Within GGA-PBEsol, AlRu (P6₃/mmc) is found to have a density of states within about 0.2 eV of the Fermi level of 0.708 states/eV per atom, a mean Fermi velocity of 4.403 10⁵ m/s, a shear modulus (Hill average) of 70.27 GPa, a Young's modulus (Hill average) of 189.2 GPa, an elastic constant C11 of 283.9 GPa and an elastic constant C12 of 154.5 GPa. Measurements on AlRu (Pm-3m) find a shear modulus of 106 GPa (polycrystal, experimental column of Table 8) and a Young's modulus of 271 GPa (polycrystal, experimental column of Table 8).
Within r²SCAN, Mg₂Ca (P6₃/mmc) is found to have a magnetic moment of 0.00 μB/atom.
B2 PdCu (Pm-3m) (+2% uniaxial strain along [110], other dimensions held) was studied in MEAM (force field), where its lowest optical phonon at the zone centre (negative if imaginary) equals 156.7 cm⁻¹.
cubic Hf₃N₄ (I4̄3d) was studied in r²SCAN, where its density equals 13.02 g/cm³, its energy above competing phases equals 87 meV/atom and its cohesive energy equals 7.25 eV/atom. Experiment gives it a density of 13.06 g/cm³ (cubic (c-Hf3N4)).
LiYSe2 (R-3m) (no spin) was studied in r2SCAN+rVV10, where its density equals 4.62 g/cm³ and its cohesive energy equals 4.81 eV/atom.
Bi₂AgSrO₆ (Cmmm) was studied in GGA-PBEsol, where its volume equals 15.6 Å³/atom.
Within PBE+D3(BJ), antifluorite Na₂O (at 5 GPa) is found to have a volume of 12.7 Å³/atom. Measurements on Na2O (Fm-3m) at ambient pressure find a volume of 14.25 Å³/atom (diffraction).
ThPd3 (Pm-3m) was studied in r²SCAN, where its lowest plasma frequency of any direction equals 1.98 eV, its highest plasma frequency of any direction equals 1.98 eV, its root-mean-square Fermi velocity equals 2.53 10⁵ m/s, its resistivity times mean free path equals 48.9 10⁻¹⁶ Ω m², its resistivity times mean free path, along the best axis equals 48.9 10⁻¹⁶ Ω m² and its resistivity times mean free path, along the worst axis equals 48.9 10⁻¹⁶ Ω m².
Within r2SCAN+rVV10, NaI (Fm-3m) is found to have a magnetic moment of 0.00 μB/atom.
NaTl-type InLi was studied in r²SCAN, where its formation energy equals -0.36 eV/atom.
NbO2I (P4mm) was studied in r2SCAN+rVV10, where its magnetic moment equals 0.00 μB/atom.
A15 PtNb₃ (Pm3̄n) was studied in GGA-PBEsol (remark: doubtful), where its density of states within about 0.4 eV of the Fermi level equals 1.041 states/eV per atom.
Within r2SCAN+rVV10, TiLiCsS₃ (Cmcm) is found to have a density of 3.33 g/cm³, an energy above competing phases of 13 meV/atom and a cohesive energy of 4.36 eV/atom.
Within r²SCAN, KCrSe2 (R3m) is found to have a density of 4.38 g/cm³, an energy above competing phases of 7 meV/atom and a cohesive energy of 3.47 eV/atom.
rock salt MgS (+2% biaxial strain in the (001) plane) was studied in GGA-PBEsol, where its lowest optical phonon at the zone centre (negative if imaginary) equals 197.9 cm⁻¹, its mean lattice thermal conductivity at 300 K equals 12.60 W/(m K), its lattice thermal conductivity across the c axis at 300 K equals 10.88 W/(m K), its lattice thermal conductivity along the c axis at 300 K equals 16.06 W/(m K) and its mean lattice thermal conductivity at 300 K with a single isotope of each element equals 13.07 W/(m K).
Within r²SCAN, ThCr2Si2-type Ru₂BaAs₂ (I4/mmm) is found to have a phonon-limited resistivity at 300 K along the best direction of 24.85 μΩ cm, a ratio of the highest to the lowest resistivity by direction of 1.62, a phonon-limited resistivity at 77 K by Ziman's formula in r2SCAN of 4.88 μΩ cm, a rise of the phonon-limited resistivity with temperature at 300 K in r2SCAN of 0.36 % per K, a Drude lifetime of the electrons at 300 K in r2SCAN of 19.3 fs and a plasma energy in r2SCAN of 2.98 eV.